{"compound": "rock-salt BaS", "space_group": "Fm-3m", "system": "+0.8% biaxial strain in the (001) plane", "method": "PET-OMat-S+D3(BJ) (machine-learned potential)", "atomic volume [Å³ per atom]": 33.0, "measured": "unstrained BaS (Fm-3m): volume 32.58 Å³/atom (diffraction)"}